Researchers measured USb2 (P4/nmm, at 125 K, by magnetostriction in high fields, on single crystals) and found that its direction of the moments is along c.
When UCoGa (P-62m, of the U moments, at 2 K, for U) is measured, the direction of the moments is along c.
Researchers measured Fe3Ge (P63/mmc, at 2 K, from magnetisation curves, on a single crystal) and found that its direction of the moments is in the basal plane.